Calculated properties

r2SCAN+U gives BiNiPtO6 (space group P42nm) a Néel temperature TN of 71 K, a mean-field ordering temperature of 117 K, a Weiss constant θ of -66 K, a magnon bandwidth of 190 meV, a max. magnon speed of 4.9 km/s and a lowest spin-wave speed c_min of 3.3 km/s. DFT (r2SCAN) gives BaTa(PO4)2 (space group C2/m) a Néel temperature TN of 8.1 K, a mean-field ordering temperature of 58 K, a Weiss constant θ of -57 K, a magnon bandwidth of 30 meV and a max. magnon speed of 23 km/s. r2SCAN+U gives Zn2FeWO6 (space group P1) a Néel temperature TN of 9.3 K, a mean-field ordering temperature of 12 K, a Weiss constant θ of -18 K, a magnon bandwidth of 1.9 meV, a max. magnon speed of 1.4 km/s and a lowest spin-wave speed c_min of 0.64 km/s. r2SCAN+U gives Na2CrCl4 (sodium chromium chloride) (space group P2_1/c) a Néel temperature TN of 5.9 K, a mean-field ordering temperature of 9.5 K, a Weiss constant θ of -4.2 K, a magnon bandwidth of 1.6 meV, a max. magnon speed of 0.60 km/s and a lowest spin-wave speed c_min of 0.28 km/s. Experimentally, Na2CrCl4 (P21/c) has a Néel temperature of 8.5 K (give or take 0.5, from the heat capacity, on a polycrystal). DFT (r2SCAN) predicts that La2Co2SiC (space group Immm) has a Néel temperature TN of 69 K, a mean-field ordering temperature of 152 K and a magnon bandwidth of 197 meV. r2SCAN+U predicts that V3O2F6 (space group P-1) has a Néel temperature TN of 92 K, a mean-field ordering temperature of 266 K, a Weiss constant θ of 196 K, a magnon bandwidth of 189 meV, a max. magnon speed of 5.5 km/s and a lowest spin-wave speed c_min of 2.1 km/s. r2SCAN+U gives strontium iron tungstate (space group P-1) a Néel temperature TN of 35 K, a mean-field ordering temperature of 48 K, a Weiss constant θ of -35 K, a magnon bandwidth of 9.1 meV, a max. magnon speed of 5.3 km/s and a lowest spin-wave speed c_min of 1.5 km/s. Measurements on Sr2FeWO6 (double perovskite, P21/c) find a Néel temperature of 39 K. r2SCAN+U gives CsFeCr2O8 (cesium iron chromium oxide) (space group C2/m) a Néel temperature TN of 8.0 K, a mean-field ordering temperature of 21 K, a Weiss constant θ of -25 K, a magnon bandwidth of 2.3 meV and a max. magnon speed of 1.6 km/s. DFT (r2SCAN) gives SrLa2Cu2O6 (space group I4/mmm) a Néel temperature TN of 273 K, a mean-field ordering temperature of 450 K, a Weiss constant θ of -282 K, a magnon bandwidth of 519 meV and a max. magnon speed of 170 km/s. r2SCAN+U+rVV10 gives KCdMnCl5 (space group C2/c) a Néel temperature TN of 2.5 K, a mean-field ordering temperature of 3.4 K, a Weiss constant θ of -3.4 K, a magnon bandwidth of 0.35 meV, a max. magnon speed of 0.26 km/s and a lowest spin-wave speed c_min of 0.12 km/s. DFT (r2SCAN) gives Rb2SrOs2O7 (rubidium strontium osmium oxide) (space group I4/mmm) a Néel temperature TN of 405 K, a mean-field ordering temperature of 707 K, a Weiss constant θ of -616 K, a magnon bandwidth of 172 meV and a max. magnon speed of 60 km/s. DFT (r2SCAN) gives Rb4K2Fe2O5 (rubidium potassium iron oxide) (space group C2/m) a Néel temperature TN of 45 K, a mean-field ordering temperature of 396 K, a Weiss constant θ of -399 K, a magnon bandwidth of 29 meV, a max. magnon speed of 14 km/s and a lowest spin-wave speed c_min of 3.1 km/s. DFT (r2SCAN) gives intermetallic Ti4NbPt5 (space group P4/mmm) a Néel temperature TN of 150 K, a mean-field ordering temperature of 373 K, a Weiss constant θ of 309 K and a magnon bandwidth of 689 meV. r2SCAN+U gives Ca2Fe(BO3)2 (space group P-1) a Néel temperature TN of 11 K, a mean-field ordering temperature of 21 K, a Weiss constant θ of -20 K, a magnon bandwidth of 2.8 meV, a max. magnon speed of 1.8 km/s and a lowest spin-wave speed c_min of 0.47 km/s. DFT (r2SCAN) predicts that InIrO4 (indium iridium oxide) (space group I4_1md) has a Néel temperature TN of 228 K, a mean-field ordering temperature of 377 K, a Weiss constant θ of -428 K, a magnon bandwidth of 157 meV and a max. magnon speed of 56 km/s. DFT (r2SCAN) gives NaMnO2 (space group Pmmn) a Néel temperature TN of 158 K, a mean-field ordering temperature of 364 K, a Weiss constant θ of -411 K and a magnon bandwidth of 52 meV. Experimentally, NaMnO2 (α) has a Néel temperature of 45 K (neutron powder diffraction).